DFT results

Q: What does revPBE give for trigonal SrMn2As2 (P-3m1)?
A: The local spin moment on Mn is 3.71 μB.
In the lab, it shows an ordered moment of 3.6 μB (trigonal CaAl2Si2-type, for Mn, neutron diffraction).

Q: What does DFT (r2SCAN) give for hexagonal holmium manganite (P63cm) (remark: 4f moments left out)?
A: The local spin moment on Mn is 3.17 μB.
In experiments on it, the ordered moment is 3.5 μB (hexagonal, for Mn, 4.2 K).

Q: What does DFT-LDA give for sursassite Mn2Al3Si3O11(OH)3?
A: The local spin moment on Mn is 4.05 μB.